First-principles data

Crystal & Symmetry & System & experiment & Method & Remark & Result \\
\hline
copper ruthenium fluoride Cu3RuF8 & P21, No. 4 & - & - & r2SCAN+U & - & mean Cu Bader volume 10.7 Å3; mean Ru Bader volume 12.1 Å3; mean F Bader volume 13.1 Å3 \\
Se-Te-Sb-Ge glass (32 at.% Te, 17 at.% Sb and 5 at.% Ge, balance Se) & - & - & - & r2SCAN+rVV10 & a learned potential made the glass; this method failed its lab check; its conductivities tend to be low & Allen–Feldman (AF) thermal conductivity at T = 300 K 0.143 W m-1 K-1; heat diffusivity at 300 K 0.116 mm²/s \\
magnesium cadmium mercury sulfide MgCd2HgS4 & P3m1, No. 156 & - & - & DFT (r2SCAN) & - & average electron effective mass 0.15 m_0 \\
lanthanum silver zinc fluoride LaAgZnF6 & P42nm, No. 102 & - & - & DFT (r2SCAN) & - & theoretical band-gap energy 3.13 eV \\
Nb2SeS3 & P-3m1, No. 164 & - & - & r2SCAN+D3(BJ) & - & crystallographic density Dx 4.988 g/cm³; mean NN distance 2.493 Å; unit cell dimension a 6.793 Å; unit cell dimension c 6.013 Å; average distance from Se to its 3 nearest neighbors 2.596 Å; average distance from S to its 3 nearest neighbors 2.474 Å \\
samsonite (Ag4MnSb2S6) & - & - & - & DFT (r2SCAN) & - & average spin moment per Mn atom including induced moments 5 Bohr magnetons \\
KAg2F4 & C2/c & - & - & hybrid DFT (HSE06) & - & largest magnitude of the magnetisation integrated over one Ag-centred atomic sphere 0.57 Bohr magnetons; largest magnitude of the magnetisation integrated over one F-centred atomic sphere 0.10 Bohr magnetons \\
Li4TaCu3P4 & P-43m & - & - & r2SCAN+rVV10 & - & crystallographic density Dx 4.75 g/cm³; formation energy with respect to competing phases -12 meV atom⁻¹; cohesive energy 4.09 eV/atom \\
Sc3Mg2In intermetallic & P-3m1, No. 164 & - & - & DFT (r2SCAN) & - & mean Bader effective charge QB of Sc 1.11 e; mean Bader effective charge QB of In -2.81 e \\
CaRhSbO6 & P-31c & - & - & DFT (r2SCAN) & - & mean-field transition temperature TMF 301 K; paramagnetic Curie temperature θp 301 K \\
calcium platinum phosphide CaPt5P2 & Immm, No. 71 & - & - & DFT (r2SCAN) & - & unscreened Drude plasma energy 2.99 eV; minimum unscreened ħω_p over polarizations 2.72 eV; lowest bulk plasmon energy 16.00 eV; absorptance averaged over the solar spectrum in the opaque limit 47 %; daylight transmittance of a 10 nm film 30 %; hyperbolic window width 0.00 eV \\
Cs2KAsCl6 & Fm-3m & - & - & hybrid DFT (HSE06) & - & theoretical band-gap energy 4.32 eV \\
beryllium silver iodide BeAg2I4 & I-42m, No. 121 & - & - & DFT (r2SCAN) & - & E_form -0.60 eV/atom \\
scandium aluminum silicide Sc2AlSi2 & P4/mbm, No. 127 & Ge substitutional on Al, 1 in 6 & - & HSE12 & - & D(E) averaged from about 0.4 eV below to about 0.4 eV above EF 0.294 states/eV per atom \\
ZnO & I4/m & - & ZnO (P63mc): volume = 11.80 Å³/atom (diffraction) & BEEF-vdW & - & average volume per atom 14.9 A^3/atom \\
Ca2Mg2GeSi & P4mm, No. 99 & B substitutional on Si & - & hybrid DFT (HSE06) & - & (0/1−) acceptor level above the valence band 0.01 eV; (0/1−) acceptor level below the conduction band 0.48 eV \\
zinc-blende MgTe & - & - & - & r2SCAN + SOC & - & ΔSO 0.83 eV; valence-band spin splitting 0.00 meV; conduction-band spin splitting 0.00 meV \\
Cs3Li3P2 & R-3m & - & - & DFT-PBEsol & - & stiffness matrix element C33 27.70 GPa; stiffness matrix element C44 8.70 GPa; polycrystalline Poisson's ratio ν (Hill average) 0.348; polycrystalline P-wave velocity 2.755 km/s; polycrystalline transverse sound velocity 1.329 km/s; θD from elastic constants 142.0 K \\
La4BiTeSe2 & P2/m & - & - & r2SCAN+rVV10 & - & position of the reflectivity dip 720 nm; reflectance at the local minimum of the reflection spectrum 19 % \\
MgTiCo2 intermetallic & P4/mmm, No. 123 & - & - & DFT (r2SCAN) & - & ε2 at 3 eV excluding the intraband (Drude) term 17; ε2 at 5 eV excluding the intraband (Drude) term 8.6 \\
cubic K3Bi & - & - & - & r2SCAN+rVV10 & - & shortest K–Bi bond length 3.69 Å; NN K–K separation 3.69 Å \\
TaMoNb4W6 & I4/mmm & - & - & DFT (r2SCAN) & - & crystallographic density Dx 14.58 g/cm³; mean NN distance 2.777 Å; unit cell dimension a 4.549 Å; unit cell dimension c 19.28 Å; average distance from Ta to its 8 nearest neighbors 2.770 Å; average distance from Mo to its 8 nearest neighbors 2.770 Å \\
Au3Ag2In2 intermetallic & C2/m, No. 12 & (100)-oriented surface, 5.9 Å film & - & BEEF-vdW & - & D(E) averaged from about 0.2 eV below to about 0.2 eV above EF 0.475 states/eV per atom \\
thallium plutonium zirconium telluride Tl3Pu2ZrTe6 & C2/m, No. 12 & - & - & r2SCAN+rVV10 & - & magnetic moment per atom 0.92 Bohr magnetons per atom \\
thallium titanium oxide Tl2Ti2O5 & C2/m, No. 12 & - & - & DFT (r2SCAN) & - & average volume per atom 16.2 A^3/atom \\
sodium copper selenide NaCuSe & P63/mmc, No. 194 & - & - & DFT (LDA) & - & E_form -0.61 eV/atom \\
In0.1875Al0.8125As0.0625P0.9375–GaAs heterointerface grown on GaAs(001) & - & - & - & HSE06 + SOC & - & band offset CBM(GaAs) − CBM(In0.1875Al0.8125As0.0625P0.9375) 0.143 eV; band offset VBM(In0.1875Al0.8125As0.0625P0.9375) − VBM(GaAs) -0.823 eV; theoretical energy gap of In0.1875Al0.8125As0.0625P0.9375 1.984 eV; theoretical energy gap of GaAs 1.304 eV \\
titanium vanadium carbide TiVC2 & P63/mmc, No. 194 & - & - & DFT (r2SCAN) & - & orbital-resolved DOS at EF for Ti 3d (eV⁻¹ per Ti atom) 0.20; orbital-resolved DOS at EF for V 3d (eV⁻¹ per V atom) 1.15; orbital-resolved DOS at EF for C 2p (eV⁻¹ per C atom) 0.27 \\
ilmenite-type ZnTiO3 & R-3 & - & - & DFT-PBEsol & - & stiffness matrix element C33 261.8 GPa; stiffness matrix element C44 39.64 GPa; polycrystalline Poisson's ratio ν (Hill average) 0.358; polycrystalline P-wave velocity 7.198 km/s; polycrystalline transverse sound velocity 3.382 km/s; θD from elastic constants 521.6 K \\
rhombohedral BaTiO3 & - & +1% biaxial strain in the (10-10) plane & unstrained BaTiO3 (P4mm): smallest direct gap = 3.05 eV (298 K, optical absorption) & mBEEF & - & theoretical lowest direct band-gap energy E_dir 3.597 eV \\
BaWO3F2 & Pm, No. 6 & - & - & DFT (r2SCAN) & - & ε_inf 3.00; frequency of the lowest Γ-point optical mode 60 cm⁻¹; highest Γ-point phonon frequency including LO–TO splitting 970 cm⁻¹ \\
YSc5S6 & C2/m & - & - & DFT (r2SCAN) & - & shortest Sc–S bond length 2.57 Å; shortest Y–S bond length 2.70 Å \\